Computed values

Calculations on Al substituting for Zn in Rb2ZnAsH (P21/m) (1 in 6) with HSE yield a unit-cell parameter a of 7.197 angstrom, a b-axis lattice constant of 4.220 angstrom, a unit cell dimension c of 10.38 angstrom, a mean distance between the dopant and the closest atom of 1.688 angstrom and a change in average atomic volume of 1.218 %.

Calculations on Si4TaTi3V4 (I4mm) with MS1 yield an electronic density of states near the Fermi level (within about 0.4 eV) of 0.473 states/eV per atom.

With GGA-PBEsol, we obtain for CaMg3 (Fm-3m) a stiffness matrix element C44 of 30.76 GPa, a Poisson's ratio (Hill) of 0.269, a longitudinal sound velocity vl (polycrystalline) of 5.451 km/s, a polycrystalline shear wave velocity of 3.065 km/s and a Debye characteristic temperature from elastic data of 345.1 K.

Calculations on BaGeMg (P4/nmm) with r2SCAN+SOC (remark: The undoped crystal's own electrons and holes change the coefficient by 10 μV/K or more up to 10²⁰ per cm³ at 300 K, up to 10²⁰ at 600 K and up to 10²¹ at 900 K, and the second set's often at heavier doping and lower temperature too. Those values hang on the overlap, and on giving electrons and holes the same relaxation time. r2SCAN can close a real gap. HSE06 gives these bands no gap) yield a Sa (undoped, 300 K) of 18 μV K⁻¹, a Sa (undoped, 600 K) of 32 μV K⁻¹, a Sa (undoped, 900 K) of 39 μV K⁻¹, an intrinsic Seebeck coefficient along the c axis at 300 K of -10 μV K⁻¹, an intrinsic Seebeck coefficient along the c axis at 600 K of -24 μV K⁻¹ and an intrinsic Seebeck coefficient along the c axis at 900 K of -40 μV K⁻¹.

With HSE12, we obtain for cadmium metatitanate (CdTiO3) (Cmc21) a computed direct band gap of 4.247 eV. Experiment gives CdTiO3 (Pnma) a band gap of 2.8 eV (powder, diffuse reflectance).

With GGA-PBEsol, we obtain for InLa2Si (P4/mmm) an orientation-averaged ρλ product of 17.84 10⁻¹⁶ Ω m², an ab-plane ρ × λ of 17.66 10⁻¹⁶ Ω m², a ρ × λ parallel to the c axis of 18.23 10⁻¹⁶ Ω m², a Poisson's ratio (Hill) of 0.287, a longitudinal sound velocity vl (polycrystalline) of 3.955 km/s and a polycrystalline shear wave velocity of 2.160 km/s.

Calculations on PtRhVW (Pmmm) with r²SCAN yield a density of states at the Fermi energy including spin-orbit interaction of 0.51 per eV per atom and an atomization energy per atom with SOC of 6.03 eV/atom.

With r²SCAN, we obtain for BaN4Ta2 (Cc) a highest thickness-shear piezoelectric coupling K² of 25.8 %, a maximum clamped-film piezoelectric constant e31,f of 1.31 C m⁻² and a max. energy harvesting FoM of 12.9 GPa.

Calculations on HfVZn4 (F-43m) with r²SCAN yield a μ_0M_s of 0.36 T and a Fermi-level spin polarization of -36 %.

Calculations on TaSn2 on Si(110) with r²SCAN yield an interfacial energy σ of 0.95 J/m².

With GGA-PBEsol, we obtain for eta-trimanganese dinitride (-1.6% uniaxial strain along [001]) a V/N of 9.1 Å³ per atom.

Calculations on Bi2Pd8Sc (Immm) with r²SCAN yield a plasma energy ħω_p of 3.93 eV, a root-mean-square Fermi velocity of 5.58 ×10⁵ m/s, a λ × ρ0 of 18.9 ×10⁻¹⁶ Ω m², a minimum plasma frequency of 3.06 eV, a plasma frequency along the direction where it is highest of 4.78 eV and a resistivity–mean free path product along the best axis of 13.4 ×10⁻¹⁶ Ω m².